We ran r²SCAN+U on LiMn(SO4)F (#2) and found that its AFM–PM transition temperature TN is 18 K, its MFA critical temperature Tc is 35 K, its TCW is -35 K, its width of the magnon spectrum is 3.9 meV, its speed of the fastest magnons is 1.8 km/s and its magnon velocity (minimum) is 0.59 km/s.
When (NH4)2Fe3(P2O7)2·2H2O (P21/c) is calculated with r²SCAN+U+rVV10, the AFM–PM transition temperature TN is 9.6 K, the MFA critical temperature Tc is 23 K, the TCW is 11 K, the width of the magnon spectrum is 5.4 meV, the speed of the fastest magnons is 0.54 km/s and the magnon velocity (minimum) is 0.10 km/s.
When CuNiPt2O6 (Cmmm) is calculated with r²SCAN+U, the AFM–PM transition temperature TN is 50 K, the MFA critical temperature Tc is 83 K, the TCW is -85 K, the width of the magnon spectrum is 46 meV, the speed of the fastest magnons is 19 km/s and the magnon velocity (minimum) is 12 km/s.
We ran r2SCAN meta-GGA on La4ZnIn2 (#166) and found that its AFM–PM transition temperature TN is 70 K, its MFA critical temperature Tc is 107 K and its width of the magnon spectrum is 319 meV.
We ran r²SCAN+U on FeSe2O5 (#15) and found that its AFM–PM transition temperature TN is 8.1 K, its MFA critical temperature Tc is 13 K, its TCW is -9.1 K, its width of the magnon spectrum is 1.9 meV, its speed of the fastest magnons is 1.1 km/s and its magnon velocity (minimum) is 0.17 km/s.
Experiment gives AuCrS2 (R-3m) a Néel temperature of 47 K. We ran r2SCAN meta-GGA on AuCrS2 (#160) and found that its AFM–PM transition temperature TN is 70 K, its MFA critical temperature Tc is 140 K, its TCW is 110 K, its width of the magnon spectrum is 40 meV, its speed of the fastest magnons is 2.6 km/s and its magnon velocity (minimum) is 0.79 km/s.
We ran r2SCAN meta-GGA on Sr3IO7 (#8) and found that its AFM–PM transition temperature TN is 1.4 K, its MFA critical temperature Tc is 3.6 K, its TCW is -2.5 K, its width of the magnon spectrum is 2.1 meV, its speed of the fastest magnons is 1.8 km/s and its magnon velocity (minimum) is 0.29 km/s.
We ran r2SCAN meta-GGA on TiCo2Zn (#225) (remark: The state that began with all its spins parallel has lost its moments, and lies 40 meV per spin above this order in r2SCAN, which is far less than parallel spins do in the model. So its spins don't follow the model, and none of these values can be relied on) and found that its AFM–PM transition temperature TN is 349 K and its MFA critical temperature Tc is 444 K.
When AgNi2F6 (#136) is calculated with r²SCAN+U, the AFM–PM transition temperature TN is 66 K, the MFA critical temperature Tc is 112 K, the TCW is -152 K, the width of the magnon spectrum is 66 meV, the speed of the fastest magnons is 10 km/s and the magnon velocity (minimum) is 3.8 km/s.
We ran r²SCAN+U+rVV10 on K2WBr4Cl2 (#12) and found that its AFM–PM transition temperature TN is 5.4 K, its MFA critical temperature Tc is 13 K and its TCW is -11 K.
We ran r2SCAN meta-GGA on Bi6IrO12 (#148) and found that its AFM–PM transition temperature TN is 193 K, its MFA critical temperature Tc is 265 K, its TCW is -284 K, its width of the magnon spectrum is 53 meV and its speed of the fastest magnons is 32 km/s.
When Li2FeCl4 (Imma) is calculated with r²SCAN+U, the AFM–PM transition temperature TN is 8.8 K, the MFA critical temperature Tc is 15 K, the TCW is 5.7 K, the width of the magnon spectrum is 3.7 meV, the speed of the fastest magnons is 0.57 km/s and the magnon velocity (minimum) is 0.27 km/s.
When NaMo2(PO4)3 (#5) is calculated with r²SCAN+U, the AFM–PM transition temperature TN is 21 K, the MFA critical temperature Tc is 43 K, the TCW is 6.5 K, the width of the magnon spectrum is 14 meV, the speed of the fastest magnons is 3.0 km/s and the magnon velocity (minimum) is 1.3 km/s.
When CoHPO3·H2O (#29) is calculated with r²SCAN+U+rVV10, the AFM–PM transition temperature TN is 6.0 K, the MFA critical temperature Tc is 24 K, the TCW is 13 K, the width of the magnon spectrum is 7.5 meV, the speed of the fastest magnons is 0.67 km/s and the magnon velocity (minimum) is 0.12 km/s.
When ZnCoP2O7 (#5) is calculated with r²SCAN+U, the AFM–PM transition temperature TN is 5.2 K, the MFA critical temperature Tc is 7.6 K, the TCW is -7.1 K, the width of the magnon spectrum is 1.3 meV, the speed of the fastest magnons is 0.92 km/s and the magnon velocity (minimum) is 0.22 km/s.
When Cs3BaMn2F9 (#164) is calculated with r²SCAN+U, the AFM–PM transition temperature TN is 12 K, the MFA critical temperature Tc is 32 K, the TCW is -32 K, the width of the magnon spectrum is 3.3 meV and the speed of the fastest magnons is 1.3 km/s.